Reported measurements

Measurements on PrZn3P3 (P63/mmc, Z = 2, diffraction) yield a unit-cell volume of 281.6 Å³.
By experiment, one obtains for GaRu (Pm-3m, 2 atoms per cell, diffraction) a unit-cell volume of 27.27 Å³.